When BH5C6Br2 (Pbca, Z = 8, 173 K, diffraction) is measured, the unit cell volume is 1540 Å³.
When LiAlPHO5 (P-1, Z = 2, diffraction) is measured, the unit cell volume is 160 Å³.
When Na7Fe3O8 (P-1, 36 atoms per cell, diffraction) is measured, the unit cell volume is 492 Å³.
Researchers measured CeCuSb2 (tetragonal ZrCuSi2-type, P4/nmm, 8 atoms per cell, single crystal) and found that its unit cell volume is 192 Å³.
When KCoF3 (cubic, Pm-3m, Z = 1, single crystal, 294.6 K, X-ray Bond technique) is measured, the unit cell volume is 67 Å³.
Researchers measured BaY2Te4 (Pnma, Z = 4, diffraction) and found that its unit cell volume is 979 Å³.
When Tm2AlSi2 (Immm, 10 atoms per cell, diffraction) is measured, the unit cell volume is 193 Å³.
When H11PbC6Br3N2 (P212121, Z = 4, 273 K, diffraction) is measured, the unit cell volume is 1240 Å³.
Researchers measured TbTl3 (Pm-3m, Z = 1, diffraction) and found that its unit cell volume is 103 Å³.
When HoSb (Fm-3m, 8 atoms per cell, diffraction) is measured, the unit cell volume is 230 Å³.
Researchers measured KH (NaCl type, Fm-3m, 8 atoms per cell) and found that its unit cell volume is 186 Å³.
When Eu3GaP3 (Cmce, 56 atoms per cell, diffraction) is measured, the unit cell volume is 1440 Å³.
When KCdGeAs2 (P-1, Z = 4, 173 K, diffraction) is measured, the unit cell volume is 523 Å³.
Researchers measured C10H5BrO3 (P-1, 38 atoms per cell, 100 K, diffraction) and found that its unit cell volume is 423 Å³.
When Y3Ni7B2 (P63/mmc, Z = 2, 298 K) is measured, the unit cell volume is 327 Å³.
When C6H3O6N5 (Pca21, Z = 4, 90 K, diffraction) is measured, the unit cell volume is 872 Å³.
Researchers measured Sr(FeP)2 (I4/mmm, 10 atoms per cell, crystal structure determination) and found that its unit cell volume is 170 Å³.
When WSCl4 (P-1, 12 atoms per cell, diffraction) is measured, the unit cell volume is 315 Å³.
When Na2Ga2GeS6 (Fdd2, Z = 8, single crystal, 293 K, single-crystal X-ray diffraction) is measured, the unit cell volume is 2050 Å³.
When YCu4Al8 (CeMn4Al8 type, I4/mmm, Z = 2) is measured, the unit cell volume is 392 Å³.
When Bi2Te3 (tellurobismutite, R-3m, hexagonal axes, 15 atoms per cell) is measured, the unit cell volume is 509 Å³.
When HfNiSn (F-43m, 12 atoms per cell, laboratory powder XRD) is measured, the unit cell volume is 224 Å³.
Researchers measured Gd3RuO7 (Cmcm, 44 atoms per cell, diffraction) and found that its unit cell volume is 577 Å³.
When Co2ScSn (Fm-3m, 16 atoms per cell, 298 K) is measured, the unit cell volume is 237 Å³.
Researchers measured MgRh2O4 (spinel, Fd-3m, Z = 8) and found that its unit cell volume is 616 Å³.
Researchers measured ScNi2Ga (Fm-3m, Z = 4) and found that its unit cell volume is 219 Å³.
When YbFe2Al10 (orthorhombic YbFe2Al10-type, Cmcm, 52 atoms per cell, 300 K, powder X-ray diffraction) is measured, the unit cell volume is 816 Å³.
When FeB (Pnma, Z = 4, powder X-ray diffraction) is measured, the unit cell volume is 66 Å³.
Researchers measured Ta2CdP6O21 (Pnma, 120 atoms per cell, diffraction) and found that its unit cell volume is 1730 Å³.
Researchers measured TiB (F-43m, 8 atoms per cell, diffraction) and found that its unit cell volume is 74 Å³.
Researchers measured Li3SbS3 (Pna21, 28 atoms per cell, single crystal, 293 K, single-crystal X-ray diffraction) and found that its unit cell volume is 546 Å³.
Researchers measured ZrC (Fm-3m, 8 atoms per cell, polycrystal, X-ray diffraction) and found that its unit cell volume is 104 Å³.